WSe2 (P63/mmc, few layer, 2 layers, STS dI/dV band-edge fitting) | lab-measured | band gap 1.8 eV